Measured properties

- HfGeO4 (scheelite, I41/a, 24 atoms per cell): unit-cell volume (experimental) 247 Å³
- HfH8S2O12 (Fddd, 184 atoms per cell, 100 K, diffraction): unit-cell volume (experimental) 1648 Å³
- DyNiIn (Fe2P type, P-62m, 9 atoms per cell): unit-cell volume (experimental) 179.3 Å³
- LuH9C4N2O8 (Pca21, 96 atoms per cell, 290 K, diffraction): unit-cell volume (experimental) 890.5 Å³
- H6C6S (Pbcn, Z = 8, 90 K, diffraction): unit-cell volume (experimental) 1139 Å³
- Cu2FeAl (Fm-3m, Z = 4, polycrystal, X-ray diffraction): unit-cell volume (experimental) 205.9 Å³
- GdFeO3 (Pnma, 20 atoms per cell, diffraction): unit-cell volume (experimental) 230.1 Å³
- Rb2HfF6 (P-3m1, Z = 1, diffraction): unit-cell volume (experimental) 156.9 Å³
- TaAlO4 (C2/m, Z = 4, diffraction): unit-cell volume (experimental) 281.5 Å³
- CuSmO2 (delafossite, R-3m, hexagonal axes, 12 atoms per cell): unit-cell volume (experimental) 198.4 Å³
- Ba2NiOsO6 (Fm-3m, Z = 4, 295 K, synchrotron X-ray powder diffraction): unit-cell volume (experimental) 520.3 Å³
- PH10C6NO5 (P-1, Z = 2, 293 K, diffraction): unit-cell volume (experimental) 427.7 Å³
- Ni (fcc, Fm-3m, 4 atoms per cell, alpha phase at the transition to beta-NiH): unit-cell volume (experimental) 43.68 Å³
- MgAl2O4 (spinel, Fd-3m, Z = 8, sample treated at 2100 C): unit-cell volume (experimental) 528.3 Å³
- ZnSiF6(H2O)6 (trigonal, I6_1 type, R-3, hexagonal axes, 78 atoms per cell): unit-cell volume (experimental) 735.9 Å³
- Li3PrBi2 (P-3m1, 6 atoms per cell, 200 K, diffraction): unit-cell volume (experimental) 140.3 Å³
- SmC6N9 (Cmcm, Z = 4, diffraction): unit-cell volume (experimental) 900.3 Å³
- Ta3AlC2 (MAX phase, P63/mmc, 12 atoms per cell): unit-cell volume (experimental) 158.3 Å³
- CoRh2S4 (spinel, Fd-3m, Z = 8): unit-cell volume (experimental) 924 Å³
- CoCuO2 (R-3m, hexagonal axes, 12 atoms per cell, diffraction): unit-cell volume (experimental) 120.6 Å³
- Si6H12C4N2O13 (C2/c, 148 atoms per cell, diffraction): unit-cell volume (experimental) 1493 Å³
- Y4Al2O9 (P21/c, 60 atoms per cell, 293 K, diffraction): unit-cell volume (experimental) 816.3 Å³
- TlTmS2 (alpha-NaFeO2 type, R-3m, hexagonal axes, 12 atoms per cell): unit-cell volume (experimental) 313.6 Å³
- LaSi (Pnma, Z = 4, X-ray diffraction): unit-cell volume (experimental) 203.4 Å³
- PrRh2Ge2 (CeAl2Ga2 type, I4/mmm, 10 atoms per cell): unit-cell volume (experimental) 179.5 Å³
- MgSb2O6 (bystromite (tetragonal), P42/mnm, 18 atoms per cell, 300 K, powder XRD full-profile refinement): unit-cell volume (experimental) 200 Å³
- BN (w-BN, P63mc, 4 atoms per cell, 298 K, X-ray structural analysis): unit-cell volume (experimental) 23.72 Å³
- AlSiH9C3Cl2O (P21/c, 68 atoms per cell, 176 K, diffraction): unit-cell volume (experimental) 914.2 Å³
- CdAl2Se4 (defect chalcopyrite, I-4, 14 atoms per cell, 298 K): unit-cell volume (experimental) 348 Å³
- CsH5C5 (Pnma, 44 atoms per cell, 298 K, diffraction): unit-cell volume (experimental) 576.4 Å³
- HfCo (Pm-3m, 2 atoms per cell, diffraction): unit-cell volume (experimental) 31.67 Å³
- C24H20BRb (I-42m, 92 atoms per cell, 153 K, diffraction): unit-cell volume (experimental) 1002 Å³